Computed values

trigonal tantalum niobium nitride TaNbN (P31m, No. 157) by r²SCAN => lattice constant a 5.294 Å, lattice constant c 4.959 Å, density 11.91 g/cm³, mean distance to the nearest neighbour 2.151 Å
hexagonal BaHSI (P6<sub>3</sub>mc, No. 186) by r²SCAN => lattice constant a 5.262 Å, lattice constant c 11.39 Å, density 3.615 g/cm³, mean distance to the nearest neighbour 2.305 Å
Sn6SSeTe4 (P-3m1) by GGA-PBEsol => lattice constant a 4.343 Å, lattice constant c 21.12 Å
triclinic Ag<sub>2</sub>CuPO<sub>4</sub> (P1, No. 1), under uniaxial strain of -1.6% in the [001] direction by HSE => lattice constant a 4.931 Å, lattice constant b 4.939 Å, lattice constant c 5.386 Å, density 5.910 g/cm³, mean distance to the nearest neighbour 1.787 Å, shortest distance from Ag to its first shell of neighbours 2.329 Å
tetragonal zirconium niobium arsenide ZrNbAs (I4/mmm, No. 139), -1.6% isotropic strain within the (001) plane by r²SCAN => lattice constant a 3.843 Å, lattice constant c 14.69 Å, density 7.929 g/cm³, mean distance to the nearest neighbour 2.752 Å, shortest distance from Nb to its first shell of neighbours 2.718 Å, longest distance from Nb to its first shell of neighbours 2.774 Å
SrSnO3 (R-3c) by GGA-PBEsol => lattice constant a 5.754 Å, lattice constant c 13.85 Å, density 6.380 g/cm³, mean distance to the nearest neighbour 2.145 Å, mean distance from Sr to its 3 nearest neighbours 2.488 Å; vs observed: SrSnO3 (orthorhombic, Pnma): density = 6.56 g/cm³ (powder, X-ray density)
monoclinic In<sub>4</sub>AlPAs<sub>4</sub> (Cm, No. 8), -1% isotropic strain within the (001) plane by r²SCAN => lattice constant a 13.88 Å, lattice constant b 4.177 Å, lattice constant c 10.37 Å, density 5.149 g/cm³, mean distance to the nearest neighbour 2.537 Å, shortest distance from P to its first shell of neighbours 2.434 Å
β-magnesium molybdate by HSE => lattice constant a 10.299 Å, lattice constant b 9.310 Å, lattice constant c 7.026 Å, cell angle β 106.65 degrees
trigonal hafnium zirconium nitride Hf<sub>3</sub>ZrN<sub>2</sub> (P-3m1, No. 164), fluorine incorporated on the nitrogen sublattice (next to 6 Hf), site fraction 1/12 by r²SCAN => lattice constant a 6.493 Å, lattice constant c 5.190 Å, mean distance from the doped site to its 6 nearest neighbours 2.395 Å, change in volume per atom 0.458 %
Sr2YBiO2Te3 (Cm), +1.2% biaxial strain in the (001) plane by HSE => lattice constant a 14.50 Å, lattice constant b 4.332 Å, lattice constant c 9.621 Å, density 5.747 g/cm³, mean distance to the nearest neighbour 2.497 Å, shortest distance from Y to its first shell of neighbours 2.034 Å
tetragonal NdB<sub>4</sub> (neodymium tetraboride) (P4/mbm, No. 127) by vdW-DF2 => lattice constant a 7.310 Å, lattice constant c 4.183 Å; vs observed: a = 7.219, c = 4.102 Å (tetragonal)
D019 V<sub>3</sub>Sn by r²SCAN => lattice constant a 5.615 Å, lattice constant c 4.502 Å, density 7.335 g/cm³, mean distance to the nearest neighbour 2.595 Å; vs observed: a = 5.694, c = 4.555 Å (diffraction)
cubic BaIrO<sub>3</sub> (barium iridate) (Pm-3m, No. 221) by DFT-LDA => lattice constant a 3.961 Å; vs observed: a = 4.101 Å (diffraction)
KZrF5 (Immm) by HSE => lattice constant a 4.184 Å, lattice constant b 7.550 Å, lattice constant c 9.149 Å, density 2.589 g/cm³, mean distance to the nearest neighbour 2.082 Å, shortest distance between two atoms 1.966 Å
trigonal Ag-Cu-In compound Ag<sub>2</sub>CuIn (P3m1, No. 156), at 12 gigapascals by r²SCAN => lattice constant a 2.876 Å, lattice constant c 8.815 Å, density 10.36 g/cm³, mean distance to the nearest neighbour 2.687 Å, shortest distance from In to its first shell of neighbours 2.691 Å, longest distance from In to its first shell of neighbours 2.914 Å
trigonal Co-Ni-Cu-Al compound CoNiCuAl<sub>2</sub> (P3m1, No. 156), at 3 gigapascals by r²SCAN => lattice constant a 3.899 Å, lattice constant c 4.824 Å, density 6.148 g/cm³, mean distance to the nearest neighbour 2.362 Å
tetragonal barium silver antimonide BaAgSb (I4<sub>1</sub>md, No. 109) by r²SCAN => lattice constant a 4.797 Å, lattice constant c 16.75 Å, density 6.323 g/cm³, mean distance to the nearest neighbour 3.072 Å, shortest distance between two atoms 2.776 Å
tetragonal Fe-Pt-Ni compound Fe<sub>4</sub>Pt<sub>3</sub>Ni<sub>7</sub> (P4/mmm, No. 123), cobalt incorporated on the iron sublattice (site 2 of 2), dopant: Co, 25% by GGA-PBEsol => lattice constant a 2.584 Å, lattice constant c 24.62 Å, mean distance from the doped site to its 12 nearest neighbours 2.494 Å, change in volume per atom -0.430 %
trigonal Nb<sub>2</sub>VCN<sub>2</sub> (P3m1, No. 156), fluorine incorporated on the carbon sublattice (6-fold site), site fraction 1/8 by r²SCAN => lattice constant a 2.949 Å, lattice constant c 16.25 Å, mean distance from the doped site to its 6 nearest neighbours 2.306 Å, change in volume per atom 0.393 %
tetragonal Ti-Au-Cu compound TiAu<sub>2</sub>Cu (P4/mmm, No. 123) by r²SCAN => lattice constant a 3.014 Å, lattice constant c 6.912 Å
orthorhombic AgHg<sub>2</sub>InSe<sub>2</sub>S<sub>2</sub> (Fmm2, No. 42) by r²SCAN => lattice constant a 8.530 Å, lattice constant b 8.540 Å, lattice constant c 11.88 Å, density 6.495 g/cm³, mean distance to the nearest neighbour 2.551 Å
tetragonal zirconium sulfide Zr<sub>5</sub>S<sub>4</sub> (I4/m, No. 87), +1.5% isotropic strain within the (001) plane by r²SCAN => lattice constant a 10.36 Å, lattice constant c 3.512 Å, density 5.154 g/cm³, mean distance to the nearest neighbour 2.653 Å, shortest distance from Zr to its first shell of neighbours 2.643 Å, longest distance from Zr to its first shell of neighbours 3.039 Å
HfZrSn2S8 (C2/m), -2.4% biaxial strain in the (001) plane by r²SCAN => lattice constant a 12.50 Å, lattice constant b 7.167 Å, lattice constant c 7.332 Å, density 4.633 g/cm³, mean distance to the nearest neighbour 2.536 Å, shortest distance from Sn to its first shell of neighbours 2.532 Å
tetragonal barium zirconium sulfide Ba<sub>2</sub>ZrS<sub>4</sub> (I4/mmm, No. 139) by PBE+D3 => lattice constant a 4.941 Å, lattice constant c 15.659 Å; vs observed: a = 4.854, c = 15.911 Å (single crystal, 100 K, single-crystal X-ray diffraction)
LiEuPSe4 (Ama2) by RPBE (remark: it relaxed far from the starting structure) => lattice constant a 9.260 Å, lattice constant b 10.371 Å, lattice constant c 9.120 Å; vs observed: a = 10.559, b = 10.415, c = 6.492 Å (crystal structure refinement, on the paper's own axes)
WNbS2Se2 (Amm2) by r²SCAN+D3(BJ) => lattice constant a 12.56 Å, lattice constant b 3.316 Å, lattice constant c 5.742 Å, density 6.925 g/cm³, mean distance to the nearest neighbour 2.499 Å, mean distance from W to its 6 nearest neighbours 2.531 Å
orthorhombic GeSi<sub>6</sub>C (Pmm2, No. 25), arsenic incorporated on the silicon sublattice (site 1 of 6), site fraction 1/48 by r²SCAN => lattice constant a 3.675 Å, lattice constant b 3.675 Å, lattice constant c 10.45 Å, mean distance from the doped site to its 4 nearest neighbours 2.370 Å, change in volume per atom 0.096 %
orthorhombic B<sub>4</sub>PAsSb<sub>2</sub> (Pmm2, No. 25), at 2 gigapascals by HSE => lattice constant a 3.469 Å, lattice constant b 3.471 Å, lattice constant c 9.873 Å, density 5.484 g/cm³, mean distance to the nearest neighbour 2.105 Å, shortest distance from P to its first shell of neighbours 2.029 Å
rhombohedral Yb-Co compound YbCo<sub>3</sub> (R-3m, No. 166) by GGA-PBEsol (remark: doubtful) => lattice constant a 4.878 Å
cubic Zr-Ru-Rh-Ga compound ZrRuRhGa (F-43m, No. 216) by r²SCAN => lattice constant a 6.265 Å, density 9.859 g/cm³, mean distance to the nearest neighbour 2.713 Å, shortest distance from Zr to its first shell of neighbours 2.713 Å, longest distance from Zr to its first shell of neighbours 2.713 Å
monoclinic In<sub>2</sub>O<sub>3</sub> (indium oxide) (C2/m, No. 12), at 8 gigapascals by r²SCAN => lattice constant a 13.46 Å, lattice constant b 3.268 Å, lattice constant c 8.213 Å, density 7.800 g/cm³, mean distance to the nearest neighbour 2.116 Å, shortest distance from In to its first shell of neighbours 2.054 Å; vs observed: In2O3 (cubic, Ia-3) at ambient pressure: density = 7.18 g/cm³ (298 K)
rhombohedral Sb<sub>4</sub>SSe<sub>3</sub>Te<sub>2</sub> (R3m, No. 160), -2% isotropic strain within the (0001) plane by HSE06+D3 => lattice constant a 3.985 Å, lattice constant c 60.31 Å, density 6.072 g/cm³, mean distance to the nearest neighbour 2.828 Å, shortest distance from Se to its first shell of neighbours 2.766 Å, longest distance from Se to its first shell of neighbours 2.974 Å